Computed values

At the r²SCAN level, Ca<sub>2</sub>Pt<sub>4</sub>Zn<sub>3</sub> (space group #64) shows a Fermi-level DOS including spin-orbit effects of 0.33 per eV per atom and an atomisation energy per atom including spin-orbit effects of 4.03 eV/atom.
At the r²SCAN level, LiTiTe<sub>2</sub> (space group #164) shows an energy width ΔE of the hyperbolic window of 0.35 eV and an avg. Im ε<sub>inter</sub> for λ from 800 to 2500 nm of 9.6.
At the r²SCAN + SOC level, mobile electrons in CdZn<sub>4</sub>Te<sub>4</sub>S (space group #44) shows a (S²σ/τ)_max at T = 300 K of 1.4 ×10¹⁰ W/(m K² s), a (S²σ/τ)_max at T = 600 K of 5.1 ×10¹⁰ W/(m K² s) and a (S²σ/τ)_max at T = 900 K of 11 ×10¹⁰ W/(m K² s).
At the r²SCAN level, Sc7Ir2Te2 (space group Imm2) shows a DOS at E<sub>F</sub> of 0.57 per eV per atom.
As measured, unstrained PdS (tetragonal PdS, P42/m) has a highest zone-centre phonon of 400.1 cm⁻¹ (ceramic, 10 K, Raman scattering). According to MACE-MPA-0 (machine-learned potential), PdS (palladium monosulfide) (space group #194) ((0001) in-plane biaxial strain of -2%) (remark: without LO-TO splitting) has a top zone-centre optical mode of 200 cm^-1.
According to r²SCAN with the gap of HSE06, with independent particles, Sr2Ga2O5 (space group Pbam) has a k (film, λ = 193 nm) of 0.26 and a Re(ñ) of the film at 193 nm of 2.20.
According to r²SCAN with independent particles and HSE06's gap, where absorption reaches 1 per μm, ZnAl<sub>3</sub>ZrN<sub>5</sub> (space group #160) (gap: HSE06, wavelength: 589, thickness: 500) (remark: by direct transitions alone, 0.74 eV above the indirect gap) has an E(α = 1 μm⁻¹) of 3.86 eV.
At the r²SCAN level, V<sub>4</sub>WCr<sub>3</sub> (space group #47) shows a Fermi-level DOS including spin-orbit effects of 0.90 per eV per atom and an atomisation energy per atom including spin-orbit effects of 4.54 eV/atom.
At the r²SCAN with HSE06 band edges level, Cl at the O position in GaAlO<sub>3</sub> (space group #155) (Wyckoff position 9d at (0.32, 0, 0)) (remark: further charges may be stable) shows a number of unpaired spins in charge state +1 of 0.00 and a number of unpaired spins in charge state 0 of 1.
According to r²SCAN+rVV10, MgIn3Bi2 (space group I41/amd) has an In 5s partial density of states at the Fermi level per eV per In atom of 0.16, an In 5p partial density of states at the Fermi level per eV per In atom of 0.35, a Bi 6s partial density of states at the Fermi level per eV per Bi atom of 0.049 and a Bi 6p partial density of states at the Fermi level per eV per Bi atom of 0.30.
According to HSE06 + SOC, holes in Zr2SeS3 (space group Pmn21) has a S at carrier concentration 1e+18 cm⁻³ and T = 600 K of 617 uV/K, a S at carrier concentration 1e+19 cm⁻³ and T = 600 K of 421 uV/K, a S at carrier concentration 1e+20 cm⁻³ and T = 600 K of 238 uV/K and a S at carrier concentration 1e+21 cm⁻³ and T = 600 K of 86 uV/K.
According to r²SCAN, Ca<sub>3</sub>PN (space group #221) has a total magnetic moment per atom of 0.0 μ_B/atom.
At the r²SCAN+rVV10 level, C<sub>14</sub>H<sub>10</sub>N<sub>2</sub>O<sub>9</sub>Zn (space group #15) shows an E<sub>f</sub> of -0.6 eV/atom.
At the r²SCAN level, AuRu(PO<sub>4</sub>)<sub>2</sub> (space group #2) shows an E_above_hull of 60 meV atom⁻¹, a cohesion energy of 4.86 eV/atom, a D<sub>calc</sub> of 5.28 g cm⁻³ and a formation enthalpy with spin-orbit coupling of -1.594 eV/atom.
At the r²SCAN level, Ba<sub>3</sub>Zn<sub>5</sub>In<sub>2</sub>O<sub>11</sub> (space group #216) shows an energy spacing of the two uppermost valence bands of 0.00 eV.
At the r²SCAN level, RbLiHg2F8 (space group P-1) shows a total magnetic moment per atom of 0.0 μ_B/atom.